PET-OMat-S+D3(BJ) (machine-learned potential) run on BI3 (P63/m) finished: V/N = 38 Å^3/atom; vs experiment: volume = 38.48 Å³/atom (diffraction)
r2SCAN run on Sr3NaSbO6 (R-3c, No. 167), at a temperature of 600 K finished: phonon thermal conductivity = 2.6 W m⁻¹ K⁻¹, isotope-pure lattice thermal conductivity (LTC) = 2.6 W m⁻¹ K⁻¹, κ_lat (grain size 100 nm) = 2.1 W m⁻¹ K⁻¹, lattice component of thermal diffusivity = 0.95 mm²/s, C_V per unit volume = 2.70 MJ/(m³ K), heat-capacity-weighted anharmonic phonon linewidth as a percentage of frequency = 4.3